Computed values

[r²SCAN] orthorhombic CoPt in Cmcm: energy above hull = 24 meV/atom, cohesive energy = 5.32 eV/atom, states at Fermi level = 0.61 per eV per atom, unenhanced Sommerfeld coefficient = 2.86 mJ/(mol K²), density = 15.83 g/cm³, formation energy with spin-orbit coupling = -0.101 eV/atom [measured: CoPt (P4/mmm): formation enthalpy -25 kJ/mol (thermochemical compilation); CoPt (phase not stated): density 15.74 g/cm³ (annealed, partially ordered)]
[r²SCAN] hexagonal PuPtGeH in P6̄m2: energy above hull = 37 meV/atom, cohesive energy = 4.55 eV/atom, states at Fermi level = 0.74 per eV per atom, unenhanced Sommerfeld coefficient = 6.96 mJ/(mol K²), density = 13.33 g/cm³, formation energy with spin-orbit coupling = -0.759 eV/atom